Task: estimate the r2SCAN shifted to the HSE06 gap result for monoclinic B5 H2 K1 O9 [P21/c].
Answer: zero-frequency electronic refractive index 1.51, optical dielectric constant 2.28, refractive index at 589 nm 1.52, zero-frequency electronic birefringence Δn(0) 0.062, Δn at 589 nm 0.064 and V-number 83

Q: What does DFT-HSE06 give for triclinic Cd2 F10 H1 P1 [P-1]?
A: The calculated minimum direct band gap is 6.33 eV and the calculated electronic band gap Eg with SOC included is 6.32 eV.

Q: What does r2SCAN+rVV10 give for R-3m B6P(0001) with a P63/mmc WSe2(0001) overlayer?
A: The work of separation is 0.592 J m-2, the shortest interatomic distance across the interface is 2.28 angstrom and the interface dipole is -0.260 eV.

Q: What does r2SCAN with HSE06 band edges give for W3Nb on an a-Al2O3 substrate (remark: a learned potential made the glass; doubtful)?
A: The φBp is 4.28 eV.

Q: What does HSE06 with spin–orbit coupling give for free carriers (electrons) in hexagonal O2 Si1 [P6222]?
A: The (S²σ/τ)_max at T = 300 K is 3.0 ×10¹⁰ W/(m K² s), the (S²σ/τ)_max at T = 600 K is 8.5 ×10¹⁰ W/(m K² s) and the (S²σ/τ)_max at T = 900 K is 15 ×10¹⁰ W/(m K² s).

Task: estimate the r2SCAN+U result for tetragonal Cu1 F4 K2 [I4/mmm].
Answer: convex hull distance ΔE_hull 10 meV/atom and density ρ 3.36 g/cm³
Measurements on Cu1 F4 K2 (I4/mmm) find a density of 3.29 g/cm³.

Q: What does DFT (LDA) give for full-Heusler FeCo2Si?
A: The electronic density of states near the Fermi level (within about 0.4 eV) is 1.198 states/eV per atom, the spin polarisation in the vicinity of the Fermi level is -65.97 %, the maximum atom-resolved spin moment is 2.552 Bohr magnetons, the MAE per atom (> 0 for easy axis) is 0.000 meV/atom, the MCA energy density (+ easy axis, − easy plane) is 0.000 MJ/m³ and the orbital magnetic moment of the most magnetic element is 0.066 Bohr magnetons.
Measurements on it find an ordered moment of 2.6 μB (L2_1 full Heusler, for Fe, 300 K, XMCD at L2).

Task: estimate the DFT-HSE06 result for rhombohedral Ca2 O6 Pb1 Te1 [R3].
Answer: calculated minimum direct band gap 3.97 eV, calculated electronic band gap Eg with SOC included 3.69 eV and calculated direct band gap with SOC 3.82 eV